Simulation summary

Task: estimate the r2SCAN+rVV10 result for monoclinic Ba3Bi2S7 (C2/m).
Answer: energy above hull (E_hull) 0.0 meV atom⁻¹, cohesive energy (E_coh) 4.24 eV per atom, ρ 5.05 g/cm3 and DFT+SOC formation energy -1.423 eV per atom

Q: What does r²SCAN give for monoclinic Pb2WO5 (C2/m)?
A: The principal component of the electric field gradient at the tungsten site is -8.64 ×10²¹ V/m² and the η_Q(W) is 0.58.

Task: estimate the r²SCAN result for CaAlO(BO3) (Ccc2).
Answer: heat of formation -3.1 eV per atom

Task: estimate the r²SCAN result for cubic Ni3AuN (Pm-3m).
Answer: Ni magnetic moment 0.26 Bohr magnetons and N magnetic moment 0.08 Bohr magnetons

Q: What does r²SCAN give for Ba8Pt3Ag2 (C2/m)?
A: The N(E_F) with SOC is 0.52 per eV per atom.

Task: estimate the r2SCAN+rVV10 result for tetragonal CsZnIn2Cl5 (I4/mcm).
Answer: d_NN(Zn–Cl) 2.27 Å, d_NN(In–Cl) 3.12 Å and d_NN(Cs–Cl) 3.52 Å

Task: estimate the r²SCAN result for BaRh2O4 (Pmmn).
Answer: d_NN(Rh–O) 2.04 Å and d_NN(Ba–O) 2.55 Å

Q: What does GGA-PBEsol give for cubic Sb2Ga2PAs3 (F-43m)?
A: The lowest zone-center optical phonon frequency (negative if imaginary) is -42.07 1/cm.

In the lab, CuC2N2S2 (triclinic chain structure, P-1) shows an ordered moment of 0.3 μB (for Cu, 1.4 K, powder neutron diffraction).
Task: estimate the PBEsol+SOC result for CuC2N2S2 (C2/m).
Answer: density of states within about 0.2 eV of the Fermi energy 0.396 states/eV per atom, largest atomic spin magnetic moment 0.436 Bohr magnetons and largest absolute orbital contribution to an atom's magnetic moment 0.060 Bohr magnetons

Task: estimate the r2SCAN+rVV10 result for I4/mcm Hf2Ge (112) on a F-43m ZnS (110) substrate (remark: this method failed a lab check: work of separation).
Answer: interfacial work of separation 2.07 J/m^2

Task: estimate the r2SCAN+rVV10, harmonic result for monoclinic Sr2Bi2O2S3 (C2/m).
Answer: lowest Γ-point optical phonon frequency (r2SCAN, negative if imaginary) 53 1/cm, highest Γ-point phonon frequency without LO-TO splitting (r2SCAN) 585 1/cm, softest cell-doubling zone-boundary phonon in r2SCAN (imaginary frequencies given as negative) 27 1/cm, frequency of the leading phonon instability in r²SCAN (negative, 0 if no mode is unstable) 0 1/cm, maximum phonon wavenumber at the r2SCAN level 603 1/cm and r2SCAN phonon frequency averaged over all modes 197 1/cm

Task: estimate the r2SCAN+rVV10 result for monoclinic CaSnS2 (P2_1/m).
Answer: specific heat c_v at 298 K 0.420 J/(g K)